DFT results

With hybrid DFT (HSE06), we obtain for ZrO$_{2}$ (Pca2$_{1}$, #29) a calculated min. direct gap of 5.63 eV. In the lab, ZrO2 (monoclinic, P21/c) shows a smallest direct gap of 5.3 eV (electron energy loss spectroscopy).
With hybrid DFT (HSE06), we obtain for PdCs$_{2}$I$_{3}$Cl (Amm2, #38) a calculated min. direct gap of 2.23 eV.